Computed values

Task: estimate the r2SCAN+rVV10 result for TlBiS2 in R-3m, No. 166 (remark: without LO-TO splitting).
Answer: ω_max(Γ) 246 cm^-1

In the lab, Ni3S2 (R32) shows a volume of 13.50 Å³/atom (diffraction).
Q: What does DFT (LDA) give for Ni3S2 in R32, No. 155?
A: The volume per atom is 12 Å³ per atom.

Q: What does DFT-r2SCAN give for TaCoNi2 in Amm2, No. 38?
A: The volumetric mass density is 12.49 g/cm^3, the decomposition energy ΔE_d (compound minus competing phases) is 7 meV/atom, the atomization energy per atom is 5.75 eV atom⁻¹ and the DOS at E_F is 0.24 per eV per atom.

Task: estimate the DFT-PBE result for Er2RhGe2 in C2/m, No. 12.
Answer: volumetric mass density 9.53 g/cm^3, decomposition energy ΔE_d (compound minus competing phases) -4 meV/atom and DOS at E_F 0.45 per eV per atom

Q: What does DFT-PBEsol give for NbTa2CN2 in P-6m2, No. 187?
A: The lowest zone-center optical phonon frequency (negative if imaginary) is 122.9 cm^-1, the basal-plane resistivity due to electron-phonon scattering at room temperature is 14.77 uOhm cm, the phonon contribution to the c-axis resistivity at room temperature is 66.44 uOhm cm, the total EPC strength λ is 0.291 and the mean free path l_e of conduction electrons at room temperature is 7.420 nm.

Q: What does DFT-r2SCAN give for Ba4Sb2O in Cmcm?
A: The CBM effective mass is 0.27 m0.

Q: What does DFT-r2SCAN give for Ca6Ni7 in R-3m, No. 166?
A: The volumetric mass density is 4.42 g/cm^3, the decomposition energy ΔE_d (compound minus competing phases) is 210 meV/atom, the atomization energy per atom is 3.37 eV atom⁻¹ and the DOS at E_F is 0.58 per eV per atom.

Task: estimate the SevenNet-0 (machine-learned potential) result for Pb2HfTiO6 in Fm-3m (-1.2% uniaxial strain along [110]).
Answer: strain energy 0.961 meV/atom and applied uniaxial stress (σ > 0 for tension) -2.015 GPa

Q: What does PBE+rVV10L give for an isolated sheet of 3R-MoSSe (layer count 1)?
A: The cleaving energy is 0.3 J/m^2.

Q: What does r2SCAN+D4 give for BiTeI in P3m1?
A: The volume per atom is 39 Å³ per atom.

Task: estimate the DFT-PBE result for Ba2TmNbO6 in I4/m, No. 87 (remark: 4f moments left out).
Answer: magnetic moment per atom 0.0 Bohr magnetons per atom

Task: estimate the DFT-r2SCAN result for NaRuF6 in F-43m.
Answer: volumetric mass density 3.26 g/cm^3 and atomization energy per atom 3.82 eV atom⁻¹